## I in I4/mmm
r2SCAN+D3 results
volume per atom: 47.1 Å^3/atom
observed: I (Cmce): volume 42.63 Å³/atom (diffraction)

## Cu4NiO5 in C2/m
DFT (r2SCAN) results
mass density: 6.28 g/cm³
crystal binding energy relative to isolated atoms: 4.19 eV atom⁻¹

## Sr2ZrSnO6 in I4/m
DFT-PBEsol results
static dielectric constant: 25.9

## Ga2AsSeBr in Pmn21
hybrid DFT (HSE06) results
calculated VBM–CBM gap: 2.26 eV

## La2CdO2Se2 in P42/nmc
DD-r2SCANH with spin-orbit coupling results
calculated VBM–CBM gap: 3.43 eV
observed: band gap 3.3 eV (tetragonal, approximate)

## LiSmB4O8 in P21212
r2SCAN+rVV10 results
shear modulus μ: 43 GPa
modulus of elasticity: 108 GPa

## NbSe2, freestanding sheet, -1.2% biaxial strain in its plane
DFT-PBE results
remark: without LO-TO splitting
top zone-centre optical mode: 294 cm-1

## TaNbMo in I4mm
SevenNet-0 (machine-learned potential) results
formation energy per atom: -0.21 eV atom⁻¹

## MgFe3Ni3P4 in P-6m2
DFT (r2SCAN) results
mass density: 6.24 g/cm³
energy above the lowest-energy combination of other phases: 13 meV atom⁻¹
crystal binding energy relative to isolated atoms: 4.42 eV atom⁻¹
electronic DOS g(E_F): 0.57 per eV per atom

## NaFeSe2 in I-42d
r2SCAN+rVV10 results
formation energy per atom: -0.73 eV atom⁻¹

## Li2NiCrO4 in P2/m
r2SCAN+U results
formation energy per atom: -1.97 eV atom⁻¹

## NbNi5Ga4 in P63/mmc
a learned potential, quasi-harmonic to first order, on a structure that the potential relaxed and DFT didn't results
mean linear thermal expansivity at 300 K calculated with a machine-learned force field (MLFF): 14.0 10⁻⁶/K
average coefficient of linear thermal expansion between 300 and 1000 K from a machine-learned interatomic potential: 14.6 10⁻⁶/K
thermodynamic Grüneisen parameter at 300 K computed with a machine-learned interatomic potential: 2.30
thermal pressure coefficient at 300 K from a machine-learning potential: 7.10 MPa/K
MLIP-predicted coefficient of thermal expansion α_a at 300 K: 14.0 10⁻⁶/K
coefficient of thermal expansion in the b direction at 300 K calculated with a machine learning interatomic potential: 14.0 10⁻⁶/K

## CsMnPdCl5 in Imma
DFT-PBE results
calculated direct band gap: 1.30 eV

## ZnCo2O4 in Fd-3m
hybrid DFT (HSE06) results
calculated direct band gap: 4.04 eV
observed: ZnCo2O4 (Fd-3m): band gap 1.3 eV (film, x-ray photoemission and absorption with optical spectroscopy)

## zinc-blende SnGe, -1.6% biaxial strain in the (001) plane
DFT (LDA) results
mean density of states in a window of roughly ±0.2 eV centred on E_F: 0.055 states/eV per atom

## rhombohedral SbI3 in R-3
r2SCAN+D3 results
formation energy per atom: -0.37 eV atom⁻¹
observed: formation enthalpy -100.4 kJ/mol, or -0.2601 eV/atom (hexagonal, 298 K)